Computed values

B3LYP predicts that In3NP2 [No. 156] has a calculated minimum direct band gap of 0.433 eV. mBJ predicts that CdMgSe2 [No. 156] has a calculated minimum direct band gap of 2.651 eV. As measured, AlN (P63mc) has a band gap of 6.2 eV (wurtzite, 298 K). LDA predicts that wurtzite AlN [P63mc] has a calculated minimum direct band gap of 4.197 eV. Measurements on CaSe (Fm-3m) at ambient pressure find a smallest direct gap of 4.9 eV. PBEsol gives NaCl-type calcium monoselenide (at 3 GPa) a calculated minimum direct band gap of 2.747 eV. GW (G0W0@PBEsol) gives ZrSiC2 [No. 160] a calculated minimum direct band gap of 1.423 eV. GW (G0W0@PBEsol) gives dilithium cyanamide [No. 139] (ε_[001] = +1%, uniaxial) a calculated minimum direct band gap of 5.951 eV. r²SCAN predicts that Al3InSc2N6 [No. 8] has a calculated minimum direct band gap of 2.450 eV. When unstrained SrKCO3F (P-6m2) is measured, the optical gap is 6.36 eV (single crystal, UV transmission cut-off wavelength). PBE+D3(BJ)-ATM predicts that SrKCO3F [No. 187] (ε_[0001] = +3%, uniaxial) has a calculated minimum direct band gap of 4.087 eV. HSEsol gives Zn3S2Te [No. 119] a calculated minimum direct band gap of 1.948 eV. HSE06@PBE gives an ultrathin sheet of plumbous bromide (bilayer, parallel stacking, Br over Br) a calculated minimum direct band gap of 3.732 eV. As measured, ZnSe (P63mc) has a band gap of 2.8 eV (wurtzite, 300 K, direct). PBE0@PBE gives wurtzite zinc monoselenide [No. 186] a calculated minimum direct band gap of 2.873 eV. In the lab, KF (Fm-3m) shows a band gap of 11.0 eV (NaCl structure, approximate value). GW (G0W0@LDA) predicts that potassium fluoride [No. 225] has a calculated minimum direct band gap of 10.21 eV. B3LYP predicts that B2NP [No. 160] (biaxially strained by +1% in the (0001) plane) has a calculated minimum direct band gap of 2.922 eV. PBEsol predicts that Sr2PBr [R-3m] has a calculated minimum direct band gap of 1.500 eV. HSE06@PBE predicts that Ruddlesden-Popper Ba2SnO4 [I4/mmm] (+1.6% uniaxial strain along [001]) has a calculated minimum direct band gap of 4.653 eV. In the lab, ZnMgO2 (alloy, P63mc) shows a band gap of 4.5 eV (film). PBE0@PBE gives the (11-20) face of ZnMgO2 [No. 166] (t_film = 4.6 Å) a calculated minimum direct band gap of 2.620 eV. GLLB-SC gives Cd2SSe [No. 156] a calculated minimum direct band gap of 1.734 eV. When unstrained SnSe2 (CdI2 type, P-3m1) is measured, the smallest direct gap is 1.97 eV (single crystal, 77 K, allowed direct transitions, optical absorption edge). HSE06 predicts that 1T-stannic selenide [No. 164] (ε_[11-20] = +2.25%, uniaxial) has a calculated minimum direct band gap of 1.143 eV. In the lab, BN (hexagonal (h-BN), P63/mmc) shows a smallest direct gap of 6.4 eV (film, 300 K, photocurrent spectroscopy). GW (G0W0@PBE) predicts that h-boron nitride (ε_[0001] = -2.4%, uniaxial) has a calculated minimum direct band gap of 4.846 eV. Experiment gives unstrained MgGeO3 (Pbca) an optical gap of 5.68 eV (polycrystal, 295 K, diffuse reflectance). SCAN predicts that magnesium metagermanate [No. 155] (+2.4% (0001) biaxial strain, out-of-plane dimension fixed) has a calculated minimum direct band gap of 3.285 eV. r²SCAN predicts that K2SbNbO6 [Pm] (+4.5% shear strain between [100] and [010]) has a calculated minimum direct band gap of 2.135 eV. GW (G0W0@PBE) gives B3AlN4 [P3m1] a calculated minimum direct band gap of 6.647 eV. HSE06 gives ScAlN2 [P3m1] (+2.4% biaxial strain in the (0001) plane, other dimensions held) a calculated minimum direct band gap of 4.193 eV. WC gives Ba3Zr2O7 [I4/mmm] (on the lattice of Sr3Zr2O7) a calculated minimum direct band gap of 3.133 eV. When unstrained AlAs (zincblende, F-43m) is measured, the smallest direct gap is 3.02 eV (300 K, earlier measurement quoted from literature). GW (G0W0@PBE) gives zinc-blende aluminium arsenide (-2.4% (110) biaxial strain, out-of-plane dimension fixed) a calculated minimum direct band gap of 3.030 eV. PBEsol0 gives AlBAs2 [P-4m2] a calculated minimum direct band gap of 2.019 eV. r2SCAN+rVV10 predicts that an ultrathin sheet of dibismuth tritelluride (bilayer, parallel stacking, Te over Te) has a calculated minimum direct band gap of 1.313 eV. HSE06@PBE gives cristobalite-type BPO4 [I-4] (+1.5% biaxial strain in the (110) plane, other dimensions held) a calculated minimum direct band gap of 9.553 eV. Experimentally, unstrained GaN (2H, P63mc) has a band gap of 3.4 eV. HSE06@PBE gives hexagonal gallium mononitride (biaxially strained by +0.8% in the (11-20) plane) a calculated minimum direct band gap of 3.044 eV. GW (G0W0@PBE) gives perovskite potassium trifluoromagnesate [No. 221] a calculated minimum direct band gap of 11.70 eV. Experiment gives unstrained BaF2 (fluorite, Fm-3m) a smallest direct gap of 11.0 eV (single crystal, Γ15-Γ1 interband transition, above exciton peak, reflection spectra). PBEsol predicts that cubic barium difluoride [No. 225] (ε_[110] = -1.5%, uniaxial) has a calculated minimum direct band gap of 6.854 eV. HSEsol gives a sheet of ZrS2 (two layers, parallel, S over a deeper S) a calculated minimum direct band gap of 2.490 eV.